PdScCa [P4/nmm, #129] was studied in r²SCAN, where its elastic modulus c11 equals 61.1 GPa, its elastic modulus c12 equals 43.6 GPa, its elastic modulus c13 equals 40.6 GPa, its elastic modulus c33 equals 68.3 GPa, its elastic modulus c44 equals 15.7 GPa and its elastic modulus c66 equals 18.0 GPa.
Within r²SCAN, NaPr2OsO6 [P21/c] is found to have an average Bader volume per Na atom of 7.1 Å³, an average Bader volume per Pr atom of 17.1 Å³, an average Bader volume per Os atom of 10.6 Å³ and an average Bader volume per O atom of 13.4 Å³.
PdCa₂Si₂ [P4/mbm, #127] was studied in r²SCAN, where its Ca-site Vzz equals -1.96 ×10²¹ V/m², its (Vxx − Vyy)/Vzz at the Ca site equals 0.76, its Ca quadrupolar coupling constant CQ (absolute value) equals 1.93 MHz, its highest Ca NQR frequency equals 0.388 MHz, its Pd-site Vzz equals 3.99 ×10²¹ V/m² and its (Vxx − Vyy)/Vzz at the Pd site equals 0.00.
Ba(IO₃)₂·H₂O [C2/c, #15] was studied in r²SCAN, corrected for spin-orbit coupling, where its ΔHf equals -1.10 eV atom⁻¹. As measured, it has a formation enthalpy of -1322 kJ/mol for BaH2I2O7, or -1.142 eV/atom (compiled standard thermodynamic table).
Within r²SCAN with HSE06 band edges, a N atom occupying an O lattice site in calcium magnesium disilicate (CaMgSi₂O₆) [C2/c, #15] (Wyckoff position 8f (0.15, 0.49, 0.43)) is found to have a zero-phonon line for electron capture in charge state 0 of 3.65 eV, a structural relaxation energy after a defect of charge 0 captures an electron of 1.41 eV, a ⟨ħω⟩ (e⁻ capture, initial q = 0) of 84 meV, a lower limit on the Huang–Rhys factor for electron capture by a center of charge 0 of 16.7, a classical NMP barrier (e⁻ capture, initial charge state 0) of 0.89 eV and an emission maximum assuming radiative electron capture by a center of charge 0 of 2.24 eV.
BiSn3Te4 [R-3m] was studied in r²SCAN+rVV10, where its Bi 6s contribution to N(EF) in states per eV per Bi atom equals 0.002, its Bi 6p contribution to N(EF) in states per eV per Bi atom equals 1.31, its Sn 5s contribution to N(EF) in states per eV per Sn atom equals 0.017, its Sn 5p contribution to N(EF) in states per eV per Sn atom equals 0.67, its Te 5s contribution to N(EF) in states per eV per Te atom equals 0.076 and its Te 5p contribution to N(EF) in states per eV per Te atom equals 0.11.
Within r²SCAN, AgPd₂Ir [P4/mmm, #123] is found to have a bulk modulus K of 184 GPa.
Within r²SCAN, V3Mo3Ru [P21/m] is found to have a V 3d contribution to N(EF) in states per eV per V atom of 0.61, a Mo 4d contribution to N(EF) in states per eV per Mo atom of 0.34 and a Ru 4d contribution to N(EF) in states per eV per Ru atom of 0.33.
Within r²SCAN+rVV10 shifted to the HSE06 gap, MgNa₂Te₂ [Ibam, #72] is found to have a direct absorption onset at α = 1 μm⁻¹ of 3.09 eV, a calculated energy difference ΔE (absorption onset minus band gap) of 0.13 eV, a direct absorption onset at α = 10 μm⁻¹ of 3.84 eV, an α_dir(589 nm) of 0.00 per μm and a photovoltaic efficiency limit of a 0.5 μm film from direct optical transitions of 3.9 %.
Within r²SCAN+U+rVV10 shifted to the HSE06 gap, InMnCaBr₅ [C2/c, #15] is found to have a refractive index at 15° from [001] at a wavelength of 589 nm of 1.92, a RI at 589 nm (vibration direction 37° from a) of 1.97 and a refractive index at 589 nm for light polarized along b of 1.97.
Within GGA-PBEsol, GaAlWO6 [P-31c] is found to have a cell volume per atom of 9.9 Å^3/atom.
Within r²SCAN+rVV10, C₁₁H₅N₃O₄ [P-1, #2] is found to have a ⟨q_Bader⟩(C) of 0.42 e, a ⟨q_Bader⟩(H) of 0.14 e, a ⟨q_Bader⟩(O) of -0.80 e and a ⟨q_Bader⟩(N) of -0.71 e.
AgPd₄Sr₂Ge₃ [P-4m2, #115] was studied in r²SCAN, where its lightness (L*) equals 81, its redness (a*) equals 0.00, its b* equals 18 and its chroma in the CIE L*a*b* colour space equals 18.
AgZnSr [P-6m2, #187] (lattice fixed to that of SrAuAg) was studied in r²SCAN (remark: doubtful), where its average Fermi velocity equals 5.810 10⁵ m/s and its ρ × λ parallel to the c axis equals 21.88 10⁻¹⁶ Ω m².
TmNd₂K₃Se₆ [C2/m, #12] was studied in r²SCAN+rVV10, where its n-type DOS effective mass equals 1.4 m0, its conduction band effective density of states Nc at 300 K equals 4e+19 per cm³, its splitting between the lowest and second-lowest conduction bands equals 0.28 eV, its mh* equals 0.73 m0, its valence band DOS mass equals 1.3 m0 and its effective density of states in the valence band at 300 K equals 3.9e+19 per cm³.
GaIr₃U₂ [Pbcm, #57] was studied in r²SCAN, where its magnetic moment equals 0.00 μB per atom.
Within r²SCAN + SOC, UCaBa₂O₆ [C2/m, #12] is found to have a valence-band spin-splitting energy of 0.00 meV, a linear-in-k valence-band spin-splitting parameter of 0.00 eV Å, an energy separation of the spin-split conduction bands of 0.00 meV and a spin-splitting parameter α of the conduction band of 0.00 eV Å.
CsTlUBr6 [P-31c] was studied in r²SCAN+U, where its distance to the convex hull equals 40 meV per atom and its density ρ equals 4.21 g/cm^3.
Within HSE06+D3(BJ), Ca₂GeI₆ [R-3m, #166] (lattice fixed to that of Sr₂GeI₆) is found to have a lowest optical-branch frequency at the BZ center (negative for an imaginary mode) of -28.72 cm⁻¹.
Within PET-OMat-S (machine-learned potential), CoCeGe₃ [I4mm, #107] ([100] axis strained uniaxially by -0.5%) is found to have a lowest optical-branch frequency at the BZ center (negative for an imaginary mode) of 96.09 cm⁻¹.
K₃S₃O₁₁H [P2₁/c, #14] was studied in r²SCAN, where its ΔHf equals -1.75 eV atom⁻¹.
Within PET-OMat-S (machine-learned potential), Al₂CuPS₂ [I-4m2, #119] is found to have a ΔHf of -0.74 eV atom⁻¹.
The (010) surface of GeSiS3 [P21/c] (ending in S over Ge) was studied in r²SCAN+rVV10, where its surface energy per unit area equals 0.27 J/m².
Tutton salt Rb₂Mn(SO₄)₂·6H₂O was studied in r²SCAN+U, where its root-mean-square displacement of Rb along one axis at 298 K equals 0.172 angstrom, its root-mean-square displacement of Mn along one axis at 298 K equals 0.136 angstrom, its root-mean-square displacement of H along one axis at 298 K equals 0.196 angstrom, its root-mean-square displacement of S along one axis at 298 K equals 0.135 angstrom and its root-mean-square displacement of O along one axis at 298 K equals 0.168 angstrom.
Within r²SCAN's bands fitted to HSE06's (with spin-orbit coupling), Sc₂Se₂S [C2/m, #12] is found to have an electronic band gap used (HSE06 hybrid functional, spin-orbit effects included) of 1.41 eV.
ScNbO4 [Pnc2] was studied in r²SCAN (remark: signs depend on the cell's orientation), where its nonlinear optical coefficient d32 equals -3.61 pm/V, its nonlinear optical coefficient d33 equals -3.23 pm/V and its nonlinear optical coefficient d31 equals -2.35 pm/V.
Within r²SCAN, Ru₂Ca₂BP₂ [C2/m, #12] is found to have a bulk modulus K of 92 GPa.
Within r²SCAN, Sn₂RhY₂ [C2/m, #12] is found to have an elastic modulus c11 of 154 GPa, an elastic modulus c12 of 56.5 GPa, an elastic modulus c13 of 50.6 GPa, an elastic modulus c22 of 140 GPa, an elastic modulus c23 of 74.5 GPa and an elastic modulus c33 of 130 GPa.
Within r²SCAN, Ga₂CaSr₂P₄ [P1, #1] ([100] axis strained uniaxially by +1.5%) is found to have a lattice constant a of 6.691 angstrom, a cell parameter along the b axis of 8.178 angstrom, a lattice parameter c of 8.226 angstrom, a density ρ of 3.640 g/cm^3, an average nearest-neighbor distance ⟨dNN⟩ of 2.579 angstrom and a smallest first-neighbour distance of gallium of 2.368 angstrom.
Y₃La₄CaSe₈ [R-3m, #166] was studied in r²SCAN+rVV10, where its reflectance dip wavelength equals 420 nm and its reflectance R(λ_dip) equals 7 %.
Within r²SCAN+rVV10, C₁₆H₂₂CdN₄O₈ [P-1, #2] is found to have an effective electron mass in the b direction of 0.54 m0, a me* (14° from [100]) of 8.1 m0 and an electron effective mass along a direction 6° from the reciprocal axis c* of 33 m0.
Within r²SCAN, TaTi₂HfN₄ [P2/m, #10] is found to have a lightness (L*) of 93, a redness (a*) of -2, a b* of 16 and a chroma in the CIE L*a*b* colour space of 16.